First-principles data

- GdLaO4Rb2 (space group #164): r2SCAN Gd–O nearest-neighbor distance 2.38 Å, La–O nearest-neighbor distance 2.44 Å, Rb–O nearest-neighbor distance 2.96 Å
- Cu2InS3 (space group #43): r2SCAN 3d orbital population per Cu atom (occupied states) 9.6, occupied Cu 3d band center relative to the Fermi level -2.19 eV, 5s orbital population per In atom (occupied states) 1.0, occupied In 5s band center relative to the Fermi level -6.86 eV, 5p orbital population per In atom (occupied states) 1.5, 3p orbital population per S atom (occupied states) 4.8
- TiVCl6 (space group P-31m): r2SCAN+U+rVV10 ΔHf -1.7 eV per atom
- GeHg2Se4 (space group #82): HSE06 calculated Eg^dir 1.24 eV, calculated band gap with SOC 1.11 eV, calculated min. direct gap (incl. SOC) 1.11 eV; vs experimental value: band gap 1.17 eV (powder, UV-vis diffuse reflectance), optical gap 1.17 eV (at an unstated temperature, by diffuse reflectance)
- CsO8W2Y (space group #164): r2SCAN+SOC r2SCAN gap with SOC 5.04 eV
- InKS2 (space group #15): r2SCANh ΔHf -1.2 eV per atom
- B2BiFeO6 (space group #148): r2SCAN+U electron effective mass 20.00 m0
- Cs4Ag2PBi (space group Amm2): MS0 strong-absorption onset (α = 10 μm⁻¹) 1.997 eV, reflectance at 589 nm 33.03 %, index of refraction n for 589 nm light 3.574, extinction coefficient at 589 nm 0.652, index of refraction n for 193 nm light 1.027, extinction coefficient at 193 nm 1.009
- La4SeSnTe2 (space group #10): r2SCAN+rVV10 calculated band gap 0.0 eV
- Ru4Ti5W (space group #123), P = 2 GPa: vdW-DF3-opt1 calculated band gap 0.0 eV
- Cu2GeSe3 (space group #9), F_Se, 4a site, fractional coordinates 0.38, 0.08, 0.13, growth limit where the defect forms most readily: r2SCAN with HSE06 band edges (remark: further charges may be stable) defect formation energy E^f for a mid-gap Fermi level 1.69 eV
- NaO8V4 (space group #8): r2SCAN volume per atom 11 Å^3/atom
- D022 Al3Ta (space group #139), [100], [001] shear strain component = +2.25%: HSE06 wavenumber of the lowest-lying optical phonon at the Brillouin zone centre (negative if imaginary) 165.2 cm⁻¹
- vacancy-ordered double perovskite Cl6Cs2Tc (space group #225): r2SCAN+rVV10 rigidity modulus 9 GPa, Young's modulus 22 GPa
- Ge13Ho3Os4 (space group #223): r2SCAN average atomic basin volume of holmium from Bader analysis 15.8 Å^3, average atomic basin volume of osmium from Bader analysis 20.4 Å^3, average atomic basin volume of germanium from Bader analysis 18.2 Å^3
- BaPtAg (space group P-6m2): r2SCAN reflectance dip wavelength 560 nm, reflectance R(λ_dip) 36 %
- Mg2Tb (space group #194): r2SCAN reflectance dip wavelength 550 nm, reflectance R(λ_dip) 47 %
- Sc2NiGe2 (space group P4/mbm): r2SCAN size of the Ni NMR quadrupolar coupling CQ 24.4 MHz, highest Ni NQR frequency 12.2 MHz, Vzz at the Ge nucleus -9.89 ×10²¹ V/m², EFG asymmetry (Ge) 0.67, size of the Ge NMR quadrupolar coupling CQ 46.9 MHz, highest Ge NQR frequency 7.52 MHz
- PPdSr (space group #109): MACE-MPA-0 (machine-learned potential) wavenumber of the lowest-lying optical phonon at the Brillouin zone centre (negative if imaginary) 80.48 cm⁻¹
- GeB4O8 (space group C2): DD-r2SCANH with spin-orbit coupling offset of the lowest direct gap above the band gap computed with DD-r²SCANH 0.00 eV
- Cd2Sc (space group #191), at the lattice parameters of ScZn2: PET-MAD-S 1.6 (machine-learned potential) wavenumber of the lowest-lying optical phonon at the Brillouin zone centre (negative if imaginary) 40.03 cm⁻¹
- L12 ScAl3 (space group Pm-3m): r2SCAN a-axis lattice constant 4.084 Å; vs experimental value: a = 4.104 Å (cubic)
- NiSbTi (space group #216), with r2SCAN cell and atomic positions: LAK calculated band gap 0.0 eV
- ordered Cd0.5Zn0.5Te (space group #33), -3.6% strain along [001], no Poisson relaxation: mBJ electron effective mass 0.19 m0